Calculated properties

formula; symmetry; system; method; calculated band gap [eV]; observed
MAX-phase Ti₂GeC; -; -; HSE06; 0.00; band gap = 0 eV (a metal, no gap)
Ba₂As₇Br; No. 11; -; HSE06; 1.40; -
RbMnScF6; P312; -; HSE06; 5.62; -
potassium hexabromoosmate(IV); No. 12; (110)-oriented surface, 5.9 Å film; HSE06; 1.51; -
Mg3IO6; R-3; -; HSE06; 2.39; -
C10H12O8; P-1; at 1.5 GPa; mBJ; 4.13; -
cadmium pyrotantalate; No. 227; -; HSE06; 3.64; band gap = 3.35 eV
In₄ZrTe₄; No. 2; +2% uniaxial strain along [001], other dimensions held; B3PW91; 0.36; -
CrVO3; R-3; -; r2SCAN+U; 1.21; -
wurtzite-stannite Ag₂HgSnSe₄; -; -; PBEsol; 0.00; -
HgZnS2; Pmc21; -; HSE06; 1.60; -
Sc₂AlN₃; No. 12; on the lattice of Sc2GaN3; HSE06; 1.43; -
Na₃PtPu₃S₈; No. 166; -; HSE06; 1.55; -
Fe5Ni2; I4/mmm; -; r2SCAN; 0.00; -
InGa3P2As2; P3m1; -; r2SCAN; 0.96; -
AlRhO₂; No. 166; -; HSE06; 0.00; -